We ran DFT-PBEsol on ordered In0.75Al0.25N in R-3m, #166 and found that its lowest zone-center optical phonon frequency (negative if imaginary) is 91.88 cm⁻¹, its directionally averaged lattice thermal conductivity κL at 300 K is 5.992 W/(m K), its κph(300 K) perpendicular to the c axis is 6.296 W/(m K), its c-axis κ_lat at 300 K is 5.385 W/(m K) and its κl,avg (300 K, no isotope scattering) is 5.996 W/(m K).
We ran DFT-PBEsol on GaIn2N3 in P-3m1, #164 (under biaxial strain of +3% in the (0001) plane) and found that its mean atomic volume is 12.0 Å³ per atom.
We ran DFT (r2SCAN) on Al2Ca4O11Si2 in C2, #5 and found that its magnetization M is 0.00 μ_B/atom.
We ran the Bethe-Salpeter equation (on r²SCAN's bands) on Nb2O6Sr in Pbcn, #60 (gap: G0W0) and found that its BSE-calculated electron–hole binding energy of the lowest-lying spin-singlet exciton is 1.157 eV, its splitting between the lowest singlet and the lowest bright exciton is 173 meV, its energy of the first non-dark singlet exciton relative to the lowest singlet is 97 meV, its first bright exciton's total oscillator strength is 0.30 per nm³, its oscillator strength f of the lowest-energy bright exciton, maximized over light polarization is 0.9 per nm³ and its ΔEST is 108.7 meV.
When a two-dimensional crystal of 1T-HfS2 (2-layer-thick film) is calculated with DFT (LDA), the surface ionisation energy is 6.36 eV.
We ran DFT (r2SCAN) on TcO(SO4)·H2O in C2, #5 and found that its magnetization M is 0.30 μ_B/atom.
When B2UW in Pnma, #62 is calculated with DFT (r2SCAN), the highest magnetic moment on any atom is 1.50 μB, the magnetic polarization J is 0.00 T, the absolute value of the spin polarization at EF is 0.0 % and the lowest energy among non-FM spin configurations, referenced to FM is -14 meV per magnetic atom.
We ran r²SCAN+rVV10 on BaFe2Se4 in I-4, #82 and found that its highest magnetic moment on any atom is 3.48 μB, its magnetic polarization J is 0.00 T and its lowest energy among non-FM spin configurations, referenced to FM is -378.9 meV per magnetic atom. When BaFe2Se4 (I4/m) is measured, the ordered moment is 2.09 μB (for Fe, 2 K, neutron powder diffraction).
We ran DFT (r2SCAN) on As2Ge3Pt4Se3 in R3, #146 and found that its magnetization M is 0.00 μ_B/atom.
When BaCo2O4 in Pmmn, #59 is calculated with r²SCAN+U, the D_calc is 6.14 g cm⁻³.
When C2TiW in P63/mmc, #194 is calculated with DFT (r2SCAN), the magnetization M is 0.00 μ_B/atom.
When BiNaSe2 in R-3m, #166 is calculated with PET-OMAD-S (machine-learned potential), the Hill shear modulus is 21.38 GPa, the Hill-averaged Young's modulus is 53.50 GPa, the C11 is 68.51 GPa, the C12 is 20.35 GPa, the C13 is 23.48 GPa and the C33 is 52.53 GPa.
When PRe2 in Pnma, #62 is calculated with r²SCAN, from the optical spectrum, the ħω_p (Drude) is 4.37 eV.
We ran DFT-PBEsol on chalcopyrite-type LiN2P (+2% uniaxial deformation along [100]) (remark: doubtful) and found that its mh* (harmonic average over directions) is 1.163 m_e.
When ClInS3Zr in P21/m, #11 is calculated with r²SCAN+rVV10, the mean atomic volume is 23.7 Å³ per atom.
When O3PbTi in R3m, #160 is calculated with r²SCAN, averaged at 300 K, the average effective mass of holes is 0.607 m_e.
When H-BLaO3 in P21/m, #11 is calculated with DFT-PBE, the formation energy is -3.08 eV per atom.
When As2Be2Zn in P-3m1, #164 is calculated with DFT (r2SCAN), the mean atomic volume is 15.3 Å³ per atom.
When RhSSbSe2 in Pnma, #62 is calculated with DFT (r2SCAN), the D_calc is 6.14 g cm⁻³, the energy relative to competing phases is 23 meV atom⁻¹ and the cohesive energy per atom is 3.65 eV per atom.
We ran SevenNet-l3i5 (machine-learned potential) on B1 ClLi(110) surface (d_slab = 12.6 Å) and found that its surface energy is 0.30 J/m2.
We ran DFT-PBEsol on β-Sn in I41/amd (+1% biaxial strain in the (001) plane) and found that its in-plane ρλ product is 7.670 10⁻¹⁶ Ω m², its ρλ figure of merit for c-axis transport is 9.377 10⁻¹⁶ Ω m², its elastic strain energy is 1.968 meV atom⁻¹ and its average in-plane normal stress (+ tensile, − compressive) is 1.119 GPa.
When As2MoTi in Pmc21, #26 is calculated with DFT (r2SCAN), the magnetization M is 0.00 μ_B/atom.
When GaIO3Ti in R-3, #148 is calculated with DFT (r2SCAN), the formation energy is -2.34 eV per atom.
We ran r²SCAN+rVV10 on Pb2PoSe in Fd-3m, #227 and found that its formation energy is -0.48 eV per atom.